DFT results

Q: What does DFT-r2SCAN give for ordered Mg0.5Zn1.5BeTe3 in P3m1?
A: The volume is 27 Å³/atom.

Q: What does DFT-r2SCAN give for BeMg3Te4 in P-43m?
A: The volume is 31 Å³/atom.

In experiments on Bi2O2Se (I4/mmm), the volume is 18.49 Å³/atom (diffraction).
Task: estimate the DFT-PBEsol result for bismuth oxyselenide in I4/mmm.
Answer: volume 18 Å³/atom

Q: What does r2SCAN+rVV10 give for ordered Ba3GaI1.5Br0.5 in C2/m?
A: The volume is 42 Å³/atom.

Task: estimate the DFT-r2SCAN result for La2PbF8 in C2/m.
Answer: volume 14 Å³/atom

Q: What does DFT-r2SCAN give for Ni2Mn2Pt in P4/n ((2,2) superlattice)?
A: The volume is 11 Å³/atom.

Q: What does DFT-r2SCAN give for AgPdNi in P4/nmm?
A: The volume is 14 Å³/atom.

Experiment gives InAu3 (Pmmn) a volume of 17.98 Å³/atom (diffraction).
Task: estimate the rMS-RPBEl result for InAu3 in Pmmn.
Answer: volume 18 Å³/atom

Q: What does DFT-HSE06 give for Li15CuAl16O32 in R-3m?
A: The volume is 8 Å³/atom.

Task: estimate the DFT-PBEsol result for LaZnGa2 in Cmcm.
Answer: volume 20 Å³/atom

Task: estimate the DFT-r2SCAN result for Ca3Pd9AuB2 in P-3m1.
Answer: volume 18 Å³/atom

Task: estimate the MACE-MPA-0 (machine-learned potential) result for RuNb2 in P-3m1.
Answer: volume 17 Å³/atom

Q: What does r2SCAN+rVV10 give for ScC3Bi4 in P3?
A: The volume is 23 Å³/atom.

Task: estimate the DFT-r2SCAN result for ZrTa6Sn6 in P6/mmm.
Answer: volume 21 Å³/atom

Q: What does rev-vdW-DF2 give for hafnium(IV) selenide in R-3m (at 4 GPa)?
A: The volume is 23 Å³/atom.

Q: What does r2SCAN+D4 give for tellurium disulfide in R-3m?
A: The volume is 25 Å³/atom.

Q: What does DFT-PBEsol give for Cd2RbBO3Br2 in R32?
A: The volume is 27 Å³/atom.

Task: estimate the DFT-r2SCAN result for Al4IrRhLa2 in Amm2.
Answer: volume 21 Å³/atom

Q: What does DFT-r2SCAN give for Mn3NiP2 in Pmc21?
A: The volume is 13 Å³/atom.

Q: What does DFT-r2SCAN give for Al2ScYN4 in C2/m (under biaxial strain of -1.2% in the (010) plane)?
A: The volume is 11 Å³/atom.

Q: What does r2SCAN+SOC give for SnCs2H6 in Fm-3m?
A: The volume is 20 Å³/atom.

Q: What does DFT (LDA) give for PtIrW2 in Pmmm?
A: The volume is 15 Å³/atom.

Task: estimate the DFT-r2SCAN result for Pd6VTe in P4/mmm.
Answer: volume 16 Å³/atom

Q: What does PBE0 give for Na2IrO3 in C2/m?
A: The volume is 11 Å³/atom.

When unstrained Ag2PbO2 (C2/c) is measured, the volume is 17.34 Å³/atom (diffraction).
Q: What does DFT-r2SCAN give for silver plumbite in C2/c (under biaxial strain of +1.2% in the (010) plane)?
A: The volume is 18 Å³/atom.

Q: What does HSE06+D3 give for Bi2OF4 in R-3m?
A: The volume is 16 Å³/atom.

Q: What does SevenNet-l3i5 (machine-learned potential) give for Li2YRhO4 in P2/m?
A: The volume is 11 Å³/atom.

Q: What does DFT-HSE06 give for Ga2AlZnBa in Imm2?
A: The volume is 22 Å³/atom.

Q: What does DFT-PBEsol give for Ni3CoTe8 in R-3?
A: The volume is 21 Å³/atom.

Q: What does DFT-PBEsol give for TiF3Cl in Pm-3m?
A: The volume is 12 Å³/atom.

Q: What does DFT-r2SCAN give for ZnRh3Sr2 in R-3m?
A: The volume is 19 Å³/atom.

Task: estimate the r2SCAN+U result for Pu2CsCl7 in Cmmm.
Answer: volume 34 Å³/atom